Computed values

PBEsol+DMFT gives trigonal Rh$_{2}$In$_{2}$Sn (#164) a Sommerfeld coefficient γ of 5.265 mJ/(mol K²).
DFT (r2SCAN) gives tetragonal Zr$_{3}$VPt$_{12}$ (#123) an energy above the hull (EAH) of 15 meV/atom, an atomisation energy per atom of 6.57 eV atom⁻¹, a density of states at the Fermi energy of 0.30 per eV per atom, a bare linear specific-heat coefficient γ$_{b}$ of 11.5 mJ/(mol K²), a mass density of 17.35 g/cm3 and a ΔH$_{f}$ (incl. SOC) of -0.927 eV atom⁻¹.
PBEsol+DMFT gives tetragonal Nb$_{4}$N$_{5}$ (#87) (+1.5% [100] uniaxial strain) a Sommerfeld coefficient γ of 4.734 mJ/(mol K²).
r2SCAN, harmonic predicts that orthorhombic Hf$_{3}$ZnO (#63) has an upper-to-lower edge frequency ratio of the lowest phonon band gap (r2SCAN, 1 if no gap) of 1.06, a ZPVE (r²SCAN) of 34.6 meV/atom and a S$_{vib}$(298 K, r2SCAN) of 165.0 J/(mol K).
PBEsol+DMFT predicts that Ni5In (Cmmm) has a Sommerfeld coefficient γ of 48.540 mJ/(mol K²).
PBEsol+DMFT gives SiRu2O6 (P-31m) a Sommerfeld coefficient γ of 30.168 mJ/(mol K²).
harmonic phonons in HSE06 (as a correction to r2SCAN's) gives rock-salt SrO (#225) a vibrational contribution to the entropy at T = 298 K at the HSE06 level of 55.0 J/(mol K), an isochoric phonon heat capacity at 298 K (harmonic, HSE06 hybrid functional) of 44.8 J/(mol K), an upper edge divided by lower edge of the lowest-frequency gap in the HSE06 phonon spectrum (set to 1 without a gap) of 1, a maximum HSE06 phonon frequency at Γ (no NAC) of 207 cm-1, a wavenumber of the largest imaginary mode at the HSE06 level (written as negative, 0 if absent) of 0 cm-1 and a minimum Γ-point optical mode frequency with the HSE06 hybrid functional (imaginary modes negative) of 207 cm-1. As measured, it has a standard entropy of 54.4 J/(mol K) (298 K), a heat capacity of 10.8 cal/(mol K) (298 K) and a highest zone-centre phonon of 227 cm⁻¹ (infrared dielectric response).
PBEsol+DMFT predicts that monoclinic MoOBr$_{2}$ (#12) has a Sommerfeld coefficient γ of 5.348 mJ/(mol K²).